Calculated properties

rhombohedral Mo2SnB (space group #160), using the Mo2SnC cell parameters by r2SCAN -> mean nearest-neighbour distance 2.346 Å, mean distance between the boron site and the 6 closest atoms 2.178 Å
triclinic C6H12N2S4 (space group #2) by PBEsol+D3 -> CBM effective mass 0.65 mₑ
tetragonal Ca2ZrPt7P3 (space group #119) by r2SCAN -> resistivity × MFP, worst axis 47.5 ×10⁻¹⁶ Ω m²
orthorhombic Ca2Pt6GeP (space group #59) by r2SCAN -> optical dielectric constant (real part, 633 nm) 0.09, imaginary part of the dielectric constant at a wavelength of 633 nm 16
triclinic CaSi2O5, electrons as charge carriers by r²SCAN + SOC -> absolute Seebeck coefficient S(T = 300 K) at doping level N = 1e+18 cm⁻³ -396 uV/K, absolute Seebeck coefficient S(T = 300 K) at doping level N = 1e+19 cm⁻³ -206 uV/K, absolute Seebeck coefficient S(T = 300 K) at doping level N = 1e+20 cm⁻³ -65 uV/K
Na2HfSi2O7 (space group P-1), Al on Hf's site by r²SCAN with HSE06 band edges (remark: further charges may be stable) -> (0/-) level relative to the valence band maximum 2.03 eV, (0/-) level's depth below the conduction band minimum 4.45 eV
monoclinic BaIn2P2 (space group #11) by r²SCAN+rVV10 -> single-axis rms displacement u_rms (Ba, 0 K) 0.041 Å, single-axis rms displacement u_rms (In, 0 K) 0.040 Å, single-axis rms displacement u_rms (P, 0 K) 0.052 Å
tetragonal Na2CdSiS4 (space group #82) by r2SCAN -> density of states effective mass for electrons 0.33 mₑ, effective conduction band density of states (300 K) 4.7e+18 cm⁻³, energy offset of the second conduction band from the first 0.93 eV, valence-band hole effective mass 1.7 mₑ, density-of-states mass md* for holes 2.7 mₑ, 300 K effective density of valence-band states NV 1.1e+20 cm⁻³
tetragonal Ir2MnSn (space group #139) by the RPA on the volume (on r²SCAN's orbitals) -> V_RPA 15.52 Å³/atom
(211)-oriented tetragonal ZrNi4As2 surface (space group #136), terminated by Ni over NiAs by r2SCAN -> shift of the outer Ni atoms toward the vacuum, relative to the slab midplane -0.22 Å
tetragonal MnPt5Si (space group #123) by r2SCAN -> mean Bader basin volume V_Bader of Mn 9.8 Å3, mean Bader basin volume V_Bader of Pt 17.9 Å3, mean Bader basin volume V_Bader of Si 7.3 Å3
rhombohedral NaLa12Sn2VO24 (space group #146) by r2SCAN -> bulk modulus B0 99 GPa
IrRh6Zn (space group P4/mmm) by PBEsol -> bulk modulus B0 275 GPa
cubic MoCr4Al (space group #216), uniaxially strained by +1.5% along [110] by PBEsol -> calculated energy band gap 0.00 eV
orthorhombic Sr2AuZn3 (space group #69) by r2SCAN -> resistivity × MFP, worst axis 18.3 ×10⁻¹⁶ Ω m²
tetragonal Y2Pt4Al3Sn (space group #115) by r2SCAN -> orbital-resolved DOS at EF for Y 4d (eV⁻¹ per Y atom) 0.63, orbital-resolved DOS at EF for Pt 5d (eV⁻¹ per Pt atom) 0.32, orbital-resolved DOS at EF for Al 3p (eV⁻¹ per Al atom) 0.35, orbital-resolved DOS at EF for Sn 5s (eV⁻¹ per Sn atom) 0.011, orbital-resolved DOS at EF for Sn 5p (eV⁻¹ per Sn atom) 0.24
rhombohedral CsRhTe2 (space group #166) by r²SCAN+rVV10 -> number of 5p electrons per cesium atom in filled states 5.9, cesium 5p band centre (filled states only, valence band top at zero) -9.77 eV, number of 4d electrons per rhodium atom in filled states 8.3, rhodium 4d band centre (filled states only, valence band top at zero) -2.32 eV, number of 5s electrons per tellurium atom in filled states 1.8, tellurium 5s band centre (filled states only, valence band top at zero) -11.24 eV
KBiS2 (space group R-3m) by r²SCAN+rVV10 -> calculated direct band gap with SOC 1.51 eV [experiment: KBiS2 (alloy, Fm-3m): band gap = 1.23 eV (diffuse reflectance)]
L12 Pd3Pt by r2SCAN -> number of 4d electrons per palladium atom in filled states 9.2, centroid of the occupied Pd 4d PDOS (EF = 0) -2.70 eV, number of 5d electrons per platinum atom in filled states 8.9, centroid of the occupied Pt 5d PDOS (EF = 0) -2.98 eV
tetragonal NdRh2B2C (space group #139), one boron and one rhodium atom with their lattice sites swapped, charge: 0 by r2SCAN -> energy cost of swapping two nearby atoms 4.11 eV
Fm-3m Cu(110) on R-3m B6O(01-12) by r²SCAN+rVV10 with HSE06 band edges (remark: this method failed a lab check: a barrier's change between two metals on one substrate) -> n-type Schottky barrier 1.23 eV, p-type Schottky barrier 1.57 eV
orthorhombic Sr3As2O (space group #55) by r²SCAN+rVV10 -> shear modulus 32.0 GPa, Young modulus 78.7 GPa, Poisson's ratio ν 0.23, mass density 4.87 g/cm3, bulk modulus B 46.4 GPa, universal anisotropy index A^U 0.35
rhombohedral Cs2Rb2ZnAs2 (space group #166), at T = 300 K by r²SCAN+rVV10 -> 50% thermal conductivity accumulation frequency at 100 nm grain size 28 cm-1, 90% thermal conductivity accumulation frequency at 100 nm grain size 64 cm-1
rhombohedral LaCeAl2O6 (space group #155) by r²SCAN+U shifted to the HSE06 gap -> long-wavelength index of refraction 1.99, electronic part of the relative permittivity (εel) 3.95, n(589 nm) 2.02, Δn(λ → ∞) 0.020, birefringence Δn at 589 nm 0.021, constringence 50
tetragonal HfZrPd2Ag2In2 (space group #115) by r2SCAN -> ΔEf -0.44 eV per atom
orthorhombic La2Y (space group #71) by r2SCAN -> calculated energy band gap 0.00 eV
orthorhombic RbDy2CuSe4 (space group #63) by r²SCAN+rVV10 (remark: 4f levels left out) -> ∂Eg/∂p -40.3 meV/GPa, calculated hydrostatic deformation potential of the gap (dE_g/dlnV) 2.13 eV, calculated volume deformation potential of the minimum direct band gap 1.41 eV, bulk modulus B 52.9 GPa
Ti2TaB4 (space group Immm) by r2SCAN -> interband ε2 averaged over 800–2500 nm 28
hexagonal GaZr4N2S (space group #187) by r2SCAN -> shear modulus 91.7 GPa, Young modulus 232 GPa, Poisson's ratio ν 0.27, mass density 6.61 g/cm3, bulk modulus B 165 GPa, universal anisotropy index A^U 0.26
tetragonal Cu2InGaTe4 (space group #82) by phonons at Γ and the response to a field (r²SCAN) -> static dielectric constant used in AMSET 13.9, effective polar phonon energy 21 meV
tetragonal ZrPd5As (space group #123) by PBEsol -> lowest zone-center optical phonon frequency (negative if imaginary) 105.6 cm-1, phonon-limited basal-plane resistivity at room temperature 28.81 μΩ cm, phonon-induced electrical resistivity in the c direction at room temperature 27.71 μΩ cm, electron-phonon coupling constant λ 0.201, electron mean free path at room temperature 10.92 nm
BaY2CuO5 (space group Pnma), at 300 K by r2SCAN -> κL along a in a single 100 nm grain 2.5 W m⁻¹ K⁻¹, κL along b in a single 100 nm grain 3.5 W m⁻¹ K⁻¹, phonon thermal conductivity in the c direction inside one 100 nm grain 2.3 W m⁻¹ K⁻¹